Calculated properties

PET-MAD, harmonic, on a structure that the potential relaxed and DFT didn't gives YMg5 [P6/mmm] (element: Y) a frequency of the softest zone-centre optic mode with a machine-learning interatomic potential (negative when imaginary) of -51 1/cm, a maximum phonon frequency at Γ from a machine-learned interatomic potential (no NAC) of 352 1/cm, a lowest phonon frequency at cell-doubling wavevectors from a machine-learning potential (negative if imaginary) of -46 1/cm, an imaginary soft-mode frequency from an ML potential (most negative value, 0 if none) of -51 1/cm and a phonon ω_max (MLIP) of 376 1/cm.
DFT (r2SCAN) gives CaLuRu2B4 [P21/m] a volumetric mass density of 7.87 g/cm³, a cohesive energy per atom of 5.99 eV/atom and an electronic DOS g(EF) of 0.52 per eV per atom.
r²SCAN+rVV10 predicts that BaAlSn [P-6m2] has a volumetric mass density of 4.88 g/cm³, a cohesive energy per atom of 3.73 eV/atom and an electronic DOS g(EF) of 0.527 per eV per atom.
r²SCAN+rVV10 predicts that rhombohedral bismuth iodide has a V/N of 42.9 Å3/atom. Measurements on it find a volume of 42.23 Å³/atom (diffraction).
DFT (PBEsol) gives C [Fd-3m] (+1.6% biaxial strain in the (001) plane, other dimensions held) a mean in-plane normal stress in the tension-positive convention of 18.15 GPa.
DFT (PBEsol) gives BaAu5 [P6/mmm] a heat of formation of -0.44 eV/atom.
DFT (r2SCAN) predicts that YbTa4Ge4 [P-1] has a V/N of 17.3 Å3/atom.
DFT (PBEsol) predicts that GaAl2P2Sb [Cm] has a bulk modulus of 72 GPa.
DFT (r2SCAN) gives CsCoFeO4 [I-4] a volumetric mass density of 3.76 g/cm³, an E_hull (compound itself excluded from the hull) of 32 meV atom⁻¹ and a cohesive energy per atom of 4.58 eV/atom.
r²SCAN+U gives La2MnRhO6 [P21/c] a heat of formation of -2.73 eV/atom.
DFT (r2SCAN) gives Na2Mg(CO3)2 [P-3] a heat of formation of -1.98 eV/atom.
DFT (r2SCAN) predicts that double perovskite Ba2CaTeO6 has a highest principal lattice thermal conductivity (LTC) at 300 K from an r2SCAN phonon BTE calculation of 2.99 W/mK, a phonon mean free path at 50% cumulative lattice thermal conductivity at 300 K (BTE, r2SCAN) of 7.9 nm, a κL (avg., isotopically pure, 300 K, r2SCAN-BTE) of 3.02 W/mK and a 4-phonon to total scattering rate ratio for heat-carrying modes (phonon BTE, r2SCAN, 300 K) of 29 %.